Computed values

Within r2SCAN shifted to the HSE06 gap + SOC, BiScIn$_2$S$_6$ [P2$_1$/m, #11] is found to have a calculated absorption onset relative to the band gap of 0.19 eV, an E$_{onset}$ (direct absorption, α = 10/μm) of 2.69 eV, a direct-transition absorption coefficient α(589 nm) of 0.00 per μm and a η$_{max}$ of an ideal 0.5 μm thick solar cell (direct transitions only) of 13.1 %.
Within r²SCAN, Co2B [I4/mcm] is found to have a maximum magnetic moment on an individual atom of 1.43 Bohr magnetons, a magnitude of the spin polarization at the Fermi level of 46 % and an energy change from FM to the most stable non-FM ordering of 46 meV per magnetic atom. In experiments on Co2B (I4/mcm), the ordered moment is 0.76 μB (tetragonal I4/mcm, for Co, magnetization).
Ag$_5$ZnAl$_6$ [Cmmm, #65] was studied in r²SCAN, where its 4d-projected local density of states at the Fermi level per eV per silver atom equals 0.085, its 3d-projected local density of states at the Fermi level per eV per zinc atom equals 0.015 and its 3p-projected local density of states at the Fermi level per eV per aluminum atom equals 0.30.
the (10$\bar{1}$0) Zr$_6$CN$_2$ surface [P$\bar{3}$1m, #162] (9.8 Å thick film) was studied in LDA, where its work function Φ equals 3.27 eV.
LiPd$_3$Al [Cmcm, #63] was studied in r²SCAN, where its interband imaginary permittivity ε″ at 0.5 eV equals 27, its interband imaginary permittivity ε″ at 0.75 eV equals 31, its interband imaginary permittivity ε″ at 1 eV equals 31, its interband imaginary permittivity ε″ at 1.25 eV equals 23, its interband imaginary permittivity ε″ at 1.5 eV equals 18 and its interband imaginary permittivity ε″ at 2 eV equals 12.
Within HSE06, a neutral Se vacancy in BaAu2SiSe4 [I222] (32-atom cell, from the pure elements) (remark: doubtful: it includes the strain energy of another functional's geometry) is found to have a formation enthalpy of 1.62 eV.
CePdAl$_3$ [I4mm, #107] was studied in r²SCAN, where its calculated E$_g$ equals 0.00 eV. Measurements on CePdAl3 (alloy, I4mm) find a band gap of 0 eV (metallic, no gap).
ScPtSi$_2$ [Pnma, #62] was studied in r²SCAN, where its unscreened plasma frequency equals 3.29 eV, its root-mean-square Fermi velocity equals 4.26 ×10⁵ m/s, its ρ$_{0λ}$ product equals 20.7 ×10⁻¹⁶ Ω m², its minimum plasma frequency equals 2.06 eV, its largest intraband plasma frequency equals 4.72 eV and its resistivity × MFP along the best axis equals 10.8 ×10⁻¹⁶ Ω m².
ZrRu3Ga2 [P-3m1] was studied in r²SCAN, where its N(E$_F$) equals 0.59 per eV per atom.
Within r2SCAN+U, ZnMnSnO$_4$ [P4$_1$22, #91] is found to have a cell volume per atom of 12.0 Å³/atom.
AgCuAlInS$_4$ [I$\bar{4}$, #82] was studied in HSE03, where its calculated minimum vertical band gap equals 1.517 eV.
Within r2SCAN+rVV10, Sr$_4$GeAs$_4$ [P$\bar{4}$3n, #218] is found to have a lattice thermal conductivity along the most conductive direction at 300 K (BTE, r2SCAN) of 1.89 W m⁻¹ K⁻¹.
D024 HfPd3 [P63/mmc] was studied in HSE06 + SOC, where its undoped Seebeck coefficient α at 300 K (scattering rate ∝ DOS) equals 6 μV K⁻¹, its undoped Seebeck coefficient α at 600 K (scattering rate ∝ DOS) equals 13 μV K⁻¹ and its undoped Seebeck coefficient α at 900 K (scattering rate ∝ DOS) equals 19 μV K⁻¹.
Ru2CrSn [Fm-3m] was studied in r²SCAN, where its density ρ equals 10.43 g/cm3, its formation energy with respect to competing phases equals -81 meV per atom, its crystal binding energy relative to isolated atoms equals 4.96 eV per atom and its electronic DOS g(E$_F$) equals 0.04 per eV per atom.
ScV$_2$B$_6$ [P6/mmm, #191] was studied in r²SCAN, where its lattice parameter a equals 5.239 Å, its unit cell dimension c equals 3.181 Å, its density ρ equals 4.649 g/cm3 and its average nearest-neighbour interatomic distance equals 1.920 Å.
Co(NH$_3$)$_2$Cl$_2$ [C2/m, #12] was studied in r2SCAN+U+rVV10 and HSE06, where its ε$_∞$ equals 2.90, its vibrational part of the static dielectric constant equals 2.23, its n equals 1.70, its Δn equals 0.091, its optical reflectivity at photon energies below E$_g$ equals 0.067 and its electronic contribution to the polarizability equals 10.8 Å³ per formula unit.
Within r²SCAN, Ba$_2$BiGaO$_6$ [Fm$\bar{3}$m, #225] is found to have an absorption cross section per particle volume (C$_{abs}$/V) for a small sphere immersed in water, 400 to 700 nm of 6.8 μm²/μm³ and an absorption cross section per particle volume (C$_{abs}$/V) for a small sphere immersed in water, 700 to 1350 nm of 3.9 μm²/μm³.
Mg$_8$ZnIn$_2$ [Immm, #71] was studied in r²SCAN, where its N(E$_F$) equals 0.31 per eV per atom.
Within r2SCAN+U, BiCoSnO$_5$ [C2/c, #15] is found to have a m* of holes at 10° from the a-axis of 1.9 m₀, a hole effective mass along b of 8.0 m₀ and a hole eff. mass (10° from ab-plane normal) of 15 m₀.
Within r²SCAN, Ti6In2Si [P-62m] is found to have a shear modulus of 50.7 GPa, a Young's modulus of elasticity of 131 GPa, a Poisson's ratio σ of 0.29, a density ρ of 5.56 g/cm3, a bulk modulus of 104 GPa and an A^U of 0.34.
Interstitial As in Ca3AsCl3 [Pm-3m] was studied in r2SCAN+rVV10 with HSE06 band edges, where its unpaired electron count at charge +1 equals 0.00, its unpaired electron count at charge -1 equals 0.00, its unpaired electron count at charge -2 equals 1 and its unpaired electron count at charge -3 equals 0.00.
Within r2SCAN+U, Na$_3$V$_3$O$_8$ [C2/m, #12] is found to have a m$_e$* (DOS) of 15 m₀, an effective DOS N$_c$ (T = 300 K) of 1.4e+21 cm^-3, a separation between the lowest conduction band and the next one of the same spin of 0.51 eV, an effective mass of a hole (m*$_h$) of 11 m₀, a valence band DOS mass of 13 m₀ and a N$_V$ (300 K) of 1.1e+21 cm^-3.
Within r²SCAN, Cu3AgTiTe4 [I222] (-0.8% biaxial strain in the (001) plane) is found to have a cell volume per atom of 24.8 Å³/atom.
Within r²SCAN, Cu3Ga [I4/mmm] is found to have a perceptual lightness L* of 85, a CIELAB red-green coordinate a* of 6, a b* (CIELAB color) of 13 and a chroma in the CIE L*a*b* colour space of 14.